Experiments find that TiSe2 (1T, P-3m1, Z = 1) has a cell volume V of 65 Å³. Experiments find that H4C5NClO (Fdd2, 192 atoms per cell, 100 K, diffraction) has a cell volume V of 2170 Å³. Experiment gives CuH4C6N2Cl2 (P21/c, Z = 4, 298 K, diffraction) a cell volume V of 819 Å³. Experiment gives LaIr5 (P6/mmm, 6 atoms per cell, diffraction) a cell volume V of 106 Å³. Experiments find that BaNaEuSi3O9 (P212121, 60 atoms per cell, 293 K, diffraction) has a cell volume V of 811 Å³. Experiments find that ThZn2 (P6/mmm, 3 atoms per cell, diffraction) has a cell volume V of 65 Å³. Experiment gives Zr2Fe (Fd-3m, Z = 32, diffraction) a cell volume V of 1790 Å³. Experiments find that Cs2LiLaB2O6 (Pbcm, 48 atoms per cell, 296 K, diffraction) has a cell volume V of 761 Å³. Experiments find that MgH18C2S2N2O12 (P-1, 37 atoms per cell, 293 K, diffraction) has a cell volume V of 317 Å³. Experiment gives NaCuO2 (C2/m, 8 atoms per cell, diffraction) a cell volume V of 92 Å³. Experiment gives PrV2Al20 (CeCr2Al20 type, Fd-3m, Z = 8) a cell volume V of 3100 Å³. Experiment gives ScNiSn (Pnma, Z = 4, diffraction) a cell volume V of 216 Å³. Experiments find that C (graphite, hP4, P63/mmc, 4 atoms per cell, 298 K) has a cell volume V of 35 Å³. Experiments find that ZnS (F-43m, Z = 4, quoted from Landolt-Börnstein) has a cell volume V of 158 Å³. Experiments find that CaF2 (fluorite, Fm-3m, Z = 4) has a cell volume V of 163 Å³. Experiments find that H9C3IN (P21/c, 56 atoms per cell, 295 K, diffraction) has a cell volume V of 614 Å³. Experiments find that RbCoCl3 (P63/mmc, 10 atoms per cell, 1.5 K, neutron powder diffraction) has a cell volume V of 248 Å³. Experiment gives Na3VS3O (Cmc21, 32 atoms per cell, diffraction) a cell volume V of 683 Å³. Experiments find that KB(CN)4 (I41/a, Z = 4, single crystal, single-crystal X-ray diffraction) has a cell volume V of 692 Å³. Experiment gives Cu4SnS4 (P21/c, 72 atoms per cell, 170 K, diffraction) a cell volume V of 1340 Å³. Experiment gives C3H3ON (Pca21, Z = 8, 100 K, diffraction) a cell volume V of 615 Å³. Experiments find that CuI (F-43m, 8 atoms per cell, 300 K) has a cell volume V of 226 Å³. Experiments find that TiFeO3 (R-3, hexagonal axes, Z = 6, powder X-ray diffraction) has a cell volume V of 315 Å³. Experiments find that LaMg2 (Fd-3m, Z = 8, diffraction) has a cell volume V of 675 Å³.